DFT results

| formula | symmetry | system | method | volume [Å³/atom] | measured |
|---|---|---|---|---|---|
| K4Co7O16 | P2_1 | - | PET-OMat-S (machine-learned potential) | 12.9 | - |
| CaAg4Si2 | Cmmm | - | r2SCAN | 18.6 | - |
| ScGeO2(BO3) | P2_1/c | - | r2SCAN | 9.7 | - |
| CdAlSbTe | R3m | spin polarization neglected | r2SCAN+rVV10 | 31.6 | - |
| NbFe4Si2 | P4_2/mnm | - | r2SCAN | 12.7 | - |
| trilayer nickelate La4Ni3O8 | - | pressure: 2 GPa | PET-OMAD-S (machine-learned potential) | 13.1 | La4Ni3O8 (I4/mmm) at ambient pressure: volume 13.72 Å³/atom (diffraction) |
| Sc3InS | Pnma | - | r2SCAN | 21.3 | - |
| Cu2InGaS4 | I-42m | at 4.5 GPa | PET-OMAD-S (machine-learned potential) | 18.5 | - |
| wurtzite MgS | P6_3mc | - | PBEsol | 22.5 | MgS (Fm-3m): volume 17.61 Å³/atom (diffraction) |
| InAlP2 | I-42d | +1.5% biaxial strain in the (001) plane | HISS+SOC | 22.9 | - |
| cubic perovskite TlCoF3 | - | - | r2SCAN+U | 14.2 | - |
| MgScAlO4 | P2_1/m | - | r2SCAN+rVV10 | 10.7 | - |